Calculated properties

r2SCAN+rVV10 run on GaFrSeS (P-1) finished: average electron effective mass = 0.63 m_e
MACE-MPA-0 (machine-learned potential) run on ZrTi4N2 (R-3m), Fe substituting for Ti (site 2 of 2), 1 in 16 finished: energy of substitution = 2.13 eV
DFT (r2SCAN) run on UCoSn (P-62m) finished: saturation magnetization = 0.42 T, spin polarization ratio at the Fermi level = 60 % [experiment: saturation moment per atom = 0.4033 μB]
DFT (PBEsol) run on intermetallic NbCuCo4 (F-43m) (remark: without LO-TO splitting) finished: maximum zone-center phonon frequency (no LO-TO splitting) = 426 cm^-1
r2SCAN+U run on CuCr2O5 (copper chromium oxide) (C2/c) finished: ΔEf = -1.64 eV/atom
r2SCAN with HSE06 band edges run on barium hexafluorostannate (R-3), fluorine monovacancy (VF) finished: ZPL position for hole capture by a center of charge 0 = 5.30 eV, relaxation energy for hole capture in charge state 0 = 2.28 eV, mean energy of the phonons coupled to hole capture by a centre of charge 0 = 40 meV, lower bound on the electron–phonon coupling strength (Huang–Rhys S) for hole capture at defect charge 0 = 56.9, classical activation energy for non-radiative capture of a hole by the defect with charge 0 = 1.00 eV, luminescence peak if a centre of charge 0 captures a hole radiatively = 3.02 eV
hybrid DFT (HSE06) run on KNaO (potassium sodium oxide) (Cmce) finished: calculated energy band gap = 2.52 eV
DFT (r2SCAN) run on intermetallic La3Ir4Ga2 (C2/m) finished: zz component of the Ga electric-field-gradient tensor in its principal axis system = 9.68 ×10²¹ V/m², asymmetry parameter of the electric field gradient at Ga = 0.44, Ga quadrupolar coupling constant CQ (absolute value) = 40.0 MHz, max. NQR freq. (Ga) = 20.6 MHz